formula	symmetry	functional	enthalpy of formation [eV atom⁻¹]	experiment
Al₂HfS₅	R3m	r2SCAN+rVV10	-1.44	-
CuCrO2	R-3m	r2SCANh	-1.83	formation enthalpy = -670.8 kJ/mol (delafossite 3R, powder, 298 K, third-law analysis of literature emf data with measured heat capacity)